Compound & Space group & System & Theory & Remark & Result & experimental value \\
\hline
Pt5CdP & P4/mmm & - & r²SCAN & - & bulk modulus 219 GPa & - \\
rhombohedral AuSnSe2 & R-3m, No. 166 & - & r2SCAN+rVV10 & - & ratio of absorption cross-section to particle volume for a small sphere suspended in water at wavelengths of 400 to 700 nm 8.0 μm²/μm³; ratio of absorption cross-section to particle volume for a small sphere suspended in water at wavelengths of 700 to 1350 nm 5.2 μm²/μm³ & - \\
K2CoPt2O6 & C2/m & - & r2SCAN+U & - & Co quadrupolar coupling constant C_Q (absolute value) 113 MHz; highest Co NQR frequency 24.1 MHz & - \\
trigonal SbTeAt & P3m1, No. 156 & - & r2SCAN+rVV10 & - & avg. Bader charge (Sb) 0.67 e; avg. Bader charge (Te) -0.36 e; avg. Bader charge (At) -0.31 e & - \\
orthorhombic YAlO3 & Pnma, No. 62 & - & r²SCAN & - & heat capacity per unit mass at 300 K 0.559 kJ/(kg K) & - \\
tetragonal Y2Pd3PtSi4 & P-4m2, No. 115 & - & r²SCAN & - & density of electronic states at ε_F 0.42 per eV per atom & - \\
monoclinic LuAg(SO4)2 & P2_1/m, No. 11 & - & HSE & - & theoretical smallest direct band-gap energy E_g,dir 5.67 eV; theoretical energy gap including spin-orbit interaction 5.03 eV & - \\
Sr3Pt4Ge4 & Immm & - & r²SCAN & - & cell volume per atom 22 Å³/atom & - \\
P6222 NbGe2(10-10) on Pm-3m PbTiO3(110) & - & - & r2SCAN+rVV10 with HSE06 band edges & this method failed a lab check: a barrier's change between two metals on one substrate & Schottky barrier Φ_n 0.174 eV; Schottky barrier Φ_p 2.53 eV & - \\
orthorhombic CaCuGa4 & Cmcm, No. 63 & - & r²SCAN & - & mean atoms-in-molecules (AIM) basin volume for Ca 13.4 Å³; mean atoms-in-molecules (AIM) basin volume for Cu 15.5 Å³; mean atoms-in-molecules (AIM) basin volume for Ga 19.4 Å³ & - \\
TiS2/ML Bi2Se3 & - & - & r2SCAN+rVV10 & - & rigid work of separation 0.250 J/m²; out-of-plane spacing between the 2D layer and the electrode 3.25 Å; work function Φ of the contact 6.00 eV; vacuum level change (sheet-covered minus bare surface) -0.213 eV & - \\
orthorhombic Fe3Co & Cmcm, No. 63 & - & r²SCAN & - & iron 3d density of states at the Fermi energy per eV per iron atom 0.25; cobalt 3d density of states at the Fermi energy per eV per cobalt atom 0.17 & - \\
alpha-Fe2O3 & - & - & DFT-LDA & - & spin moment at the Fe site 0.94 μ_B & ordered moment 5 μB (α, corundum, for Fe, approximate, neutron diffraction) \\
rhombohedral In7P2As3Sb2 & R3m, No. 160 & uniaxially strained by -2.25% along [1-100] & GGA-PBEsol & - & lowest zone-centre optic mode frequency (negative when imaginary) 21.32 cm⁻¹ & - \\
rhombohedral LaMg3Bi3 & R-3, No. 148 & - & r2SCAN+rVV10 & - & elastic tensor component C15 -5.2 GPa & - \\
trigonal Sr6N3HI2 & P-3m1, No. 164 & - & r2SCAN+rVV10 & - & V_zz(H) 0.00 ×10²¹ V/m²; V_zz(I) 19.6 ×10²¹ V/m²; quadrupole asymmetry parameter for iodine 0.00; I quadrupolar coupling constant C_Q (absolute value) 326 MHz; highest I NQR frequency 97.9 MHz & - \\
BaPtSn2 & Cmcm & - & r²SCAN & - & interband ε_2 at 0.5 eV 29; interband ε_2 at 0.75 eV 28; interband ε_2 at 1 eV 18; interband ε_2 at 1.25 eV 13; interband ε_2 at 1.5 eV 12; interband ε_2 at 2 eV 13 & - \\
Cs3AuGe4 & Pmmn & - & r²SCAN & - & net magnetization 0.0 μB per atom & - \\
tetragonal BaCu2Bi2 & P4/nmm, No. 129 & - & HSE & - & enthalpy of formation -0.5 eV/atom & - \\
WMnFe4 & F-43m & - & r²SCAN & - & cell length a 6.715 Å & - \\
orthorhombic TiMo3 & Immm, No. 71 & - & EAM (force field) & - & lowest zone-centre optic mode frequency (negative when imaginary) 155.8 cm⁻¹ & - \\
defect chalcopyrite CdGa2S4 & - & - & r²SCAN & without LO-TO splitting & highest-frequency Γ mode without LO–TO splitting 363 cm⁻¹ & highest zone-centre phonon 367 cm⁻¹ (infrared reflectivity) \\
Pb2V2O7 & C2/m & - & r²SCAN & - & enthalpy of formation -2.2 eV/atom & Pb2V2O7 (P21/c): formation enthalpy -2133 kJ/mol (298 K) \\
I-42d SiO2(110) on I-42d CuInS2(101) & - & - & r2SCAN+rVV10 & - & shortest nearest-neighbor distance across the interface 2.01 Å & - \\
orthorhombic Cs3Fe2S4 & Pnma, No. 62 & at T = 300 K & r2SCAN+rVV10 & - & median phonon group velocity (heat-carrying modes, κ_max direction) 1.2 km s⁻¹; median lifetime of the phonons responsible for heat conduction along the easiest heat-flow direction 1.6 ps & - \\
orthorhombic Pd6AuZn5 & Immm, No. 71 & - & r²SCAN & - & ratio of absorption cross-section to particle volume for a small sphere suspended in water at wavelengths of 400 to 700 nm 22 μm²/μm³; ratio of absorption cross-section to particle volume for a small sphere suspended in water at wavelengths of 700 to 1350 nm 5.2 μm²/μm³ & - \\
orthorhombic ordered SnGe1.5Si0.5N4 & Imm2, No. 44 & neutral N monovacancy (VN) (next to 2 Ge and 2 Sn), calculated in a cell of 28 atoms & BEEF-vdW & - & theoretical largest gap near E_F 0.336 eV; theoretical highest occupied to lowest unoccupied eigenvalue gap 0.000 eV & - \\
tetragonal ordered CdTe0.5Se0.5 & P-4m2, No. 115 & antisite Se on the Cd sublattice (SeCd) & r2SCAN+rVV10 with HSE06 band edges & further charges may be stable & PL FWHM (300 K, electron capture, initial charge +1) 0.38 eV & - \\
trigonal CaMgCo2Ge2 & P-3m1, No. 164 & - & r²SCAN & - & cell volume per atom 17 Å³/atom & - \\
P2_1/c Ag2SiS3 (001) deposited on Fm-3m LaP (100) & - & - & r2SCAN+rVV10 & - & work of separation (WoS) 0.81 J/m²; shortest nearest-neighbor distance across the interface 2.39 Å; interfacial dipole 0.72 eV & - \\
cubic CuMnFe4O8 & F-43m, No. 216 & neutral antisite Cu on the Fe sublattice (CuFe), calculated in a cell of 28 atoms & r2SCAN+rVV10 & doubtful & near-Fermi-level density of states (DOS, window half-width ≈ 0.4 eV) 0.422 states/eV per atom; spin polarization ratio near the Fermi energy 77.35 %; net μ_spin per cell 40.99 μ_B; maximum local spin moment 4.024 μ_B & - \\
monoclinic La2Zn3Al & Cm, No. 8 & - & PET-OMAD-S (machine-learned potential) & - & lowest zone-centre optic mode frequency (negative when imaginary) 63.41 cm⁻¹ & - \\